Simulation summary

formula	symmetry	case	method	remark	result	measured
h-magnesium oxide	-	-	r2SCAN	-	electron Frohlich coupling 1.60; electron polaron binding 140 meV; electron polaron mass 0.51 m_e; hole Frohlich coupling 2.76; hole polaron binding 247 meV; hole polaron mass 2.3 m_e	-
Ni2Rh3Y	P6/mmm	-	r2SCAN	-	states at the Fermi level 0.90 per eV per atom	-
In2S2Se2Sr	Cccm	electron transport	r2SCAN with spin–orbit coupling	-	Seebeck coefficient at 300 K (doping 1e+18 per cm³) -398 μV/K; Seebeck coefficient at 300 K (doping 1e+19 per cm³) -231 μV/K; Seebeck coefficient at 300 K (doping 1e+20 per cm³) -129 μV/K	-
CaCu3Mn3O12Ru	R-3	-	r2SCAN+U	-	energy of formation -1.6 eV per atom	-
PaMoO5	C2/c	-	r2SCAN	-	mean Bader charge (Pa) 3.02 e; mean Bader charge (Mo) 2.68 e; mean Bader charge (O) -1.14 e	-
ZrNbCN	P21/m	-	r2SCAN	-	density of states within about 0.2 eV of the Fermi level 0.321 states/eV per atom	-
full-Heusler Co2GaZr	-	-	PBEsol	-	volume 13 Å³ per atom	-
O6SSc2	P212121	-	r2SCAN	-	bulk modulus 182 GPa	-
ordered Mg0.5Zn0.5S	P3m1	+2% uniaxial strain parallel to [1-100]	MS1	-	volume 22 Å³ per atom	-
C9H4MnN2O4 (10-3)	P21/c	top layer O (out of C3ONH), then H (out of COH2), C (out of MnC2ON), CH (out of C2OH), CO (out of C2OH), MnCON (out of MnC2ON), COH (out of COH2), C3ONH, 2 C, C3NH (out of C3ONH) and COH2, from the bulk band edges	HSE06	-	surface electron affinity 3.0 eV	-
Ta3Co/SiO2	-	-	r2SCAN with HSE06 band edges	a learned potential made the glass; doubtful	hole barrier 5.328 eV	-
Ba2FeNbO6	P63/mmc	-	HSE06	-	sizes of the largest moments within atomic spheres (Fe) 3.99 μB; sizes of the largest moments within atomic spheres (O) 0.29 μB	-
BeCN2	I-42d	S_N center, reservoirs: phases into which the host would decompose	r2SCAN with HSE06 band edges	-	formation energy with Fermi level in mid gap 3.36 eV	-
amorphous indium tin aluminum oxide (Sn/(In+Sn+Al) = 0.23, Al/(In+Sn+Al) = 0.11)	-	-	r2SCAN+rVV10	a learned potential made the glass	electronic dielectric constant 4.21; static dielectric constant 14.9	-
AgAlCl6Fr2	Fm-3m	-	r2SCAN+rVV10	-	mean Bader charge (Fr) 0.88 e; mean Bader charge (Ag) 0.67 e; mean Bader charge (Al) 2.46 e; mean Bader charge (Cl) -0.82 e	-
B20-type manganese monogermanide	-	-	r2SCAN	-	log moment slope with log volume 1.28; hydrostatic bulk modulus 76.7 GPa	bulk modulus = 106 GPa (cubic B20, powder, neutron diffraction under pressure)
AlFO3Sr2	P4/nmm	T/K = 600	r2SCAN	-	lattice thermal conductivity within one 100 nm grain (a) 4.0 W/(m K); lattice thermal conductivity within one 100 nm grain (b) 4.0 W/(m K); lattice thermal conductivity within one 100 nm grain (c) 1.3 W/(m K)	-
BaPd(PO4)2	C2/m	F on O's site, site 4i at 0.32 0 0.88	HSE06	further charges may be stable	transition level above valence band (+1/0) 1.62 eV; transition level below conduction band (+1/0) 0.98 eV	-
CaV2O6	C222	-	HSE06	-	theoretical least direct gap 4.07 eV; theoretical band gap with spin-orbit coupling 4.07 eV	-
CuPd(110) on top of corundum-structured Ga2O3(01−12)	-	-	r2SCAN+rVV10	this method failed a lab check: a work of adhesion's change between two substrates	work of separation 1.56 J/m²; work of adhesion (at most twice the metal's surface energy) 1.56 J/m²; contact angle 102 degrees	-
ZnGa2Te2Se2	C2	-	r2SCAN+rVV10 and r2SCAN	signs depend on the cell's orientation	piezoelectric stress coefficient (e14) 0.03 C/m²; piezoelectric stress coefficient (e16) -0.11 C/m²; piezoelectric stress coefficient (e21) -0.06 C/m²; piezoelectric stress coefficient (e22) -0.02 C/m²; piezoelectric stress coefficient (e23) 0.08 C/m²; piezoelectric stress coefficient (e25) 0.02 C/m²	-
Br3IRb	Pmmn	-	r2SCAN+rVV10	-	electrons per atom (filled shells, Rb 4p) 6.0; band centre from the Fermi level (filled shells, Rb 4p) -10.62 eV; electrons per atom (filled shells, I 5p) 4.5; band centre from the Fermi level (filled shells, I 5p) -3.58 eV; electrons per atom (filled shells, Br 4p) 5.4; band centre from the Fermi level (filled shells, Br 4p) -2.41 eV	-
SrZnAsF	P4/nmm	-	PBEsol	-	energy of formation -1.9 eV per atom	-
cobalt digermanide (CoGe2)	Cmce	+3% (100) biaxial strain	PBEsol	without LO-TO splitting	top optical phonon 283 cm⁻¹	-
AsRhS	Pca21	holes	r2SCAN with spin–orbit coupling	The undoped crystal's own electrons and holes change the coefficient by 10 μV/K or more up to 10¹⁸ per cm³ at 900 K, and the second set's often at heavier doping and lower temperature too. Those values hang on the gap, and on giving electrons and holes the same relaxation time. r2SCAN usually makes a gap too narrow. HSE06 gives these bands a gap of 1.83 eV	Seebeck coefficient at 600 K (doping 1e+18 per cm³) 711 μV/K; Seebeck coefficient at 600 K (doping 1e+19 per cm³) 513 μV/K; Seebeck coefficient at 600 K (doping 1e+20 per cm³) 318 μV/K; Seebeck coefficient at 600 K (doping 1e+21 per cm³) 144 μV/K	-
Ca2ClFeO3	P4/nmm	-	r2SCAN+U	-	bulk over shear modulus 1.54; longitudinal sound speed 6.00 km/s; transverse sound speed 3.54 km/s; mean sound speed 3.92 km/s; Debye temperature 479 K; minimum lattice thermal conductivity 1.2 W/(m K)	-
O9Sr3TiV2	C2	-	r2SCAN+U	-	rms displacement along one axis at 298 K (Sr) 0.079 Å; rms displacement along one axis at 298 K (Ti) 0.059 Å; rms displacement along one axis at 298 K (V) 0.057 Å; rms displacement along one axis at 298 K (O) 0.086 Å	-
CrS4Zr2	C2/m	-	r2SCAN	-	volume 19 Å³ per atom	-
Im-3m Nb(111) on C2/m TiO(001)	-	-	r2SCAN+rVV10	-	work of separation 2.88 J/m²; shortest distance across 2.14 Å; contact potential 1.02 eV	-
Mn2O11P3	P-1	-	r2SCAN+U	-	electron density of states mass 1.8 m_e; effective density of conduction states at 300 K 6e+19 per cm³; distance to the next conduction band of its spin 0.20 eV; distance to the conduction bottom of the other spin 1.53 eV; hole mass 6.9 m_e; hole density of states mass 6.6 m_e	-
monolayer h-BN on Zr(10-10)	-	-	r2SCAN+rVV10	-	unrelaxed work of separation 1.077 J/m²; spacing 2.431 Å; work function of the contact 3.724 eV; change of vacuum level on adding the sheet -0.763 eV	-
NHF6	R3m	-	r2SCAN+rVV10	-	theoretical band gap 3.1 eV	-